Simulation summary

## cubic BiK3 (Fm-3m), at 1 GPa
DFT-LDA results
average volume per atom: 34.0 Å³/atom
experiment: BiK3 (P63/mmc) at ambient pressure: volume = 45.17 Å³/atom (diffraction)

## PdPb4 intermetallic (Ccce)
SevenNet-0 (machine-learned potential) results
average volume per atom: 28.9 Å³/atom

## AlBN2 (P-4m2), +3% biaxial strain in the (001) plane
PET-MAD-S 1.6 (machine-learned potential) results
average volume per atom: 8.4 Å³/atom

## rock-salt INa, at 2 GPa
GGA-PBE results
average volume per atom: 31.4 Å³/atom
experiment: INa (Fm-3m) at ambient pressure: volume = 33.90 Å³/atom (diffraction)

## strontium magnesium phosphide Sr3MgP (Pm-3m)
r²SCAN results
average volume per atom: 41.5 Å³/atom

## Rb2Ti2O5 (C2/m)
r²SCAN+rVV10 results
average volume per atom: 18.7 Å³/atom

## niobium arsenide NbAs (I41md)
GGA-PBEsol results
average volume per atom: 17.2 Å³/atom
experiment: volume = 17.39 Å³/atom (diffraction)

## Bi2BrTe (R-3m)
rev-vdW-DF2 results
average volume per atom: 35.3 Å³/atom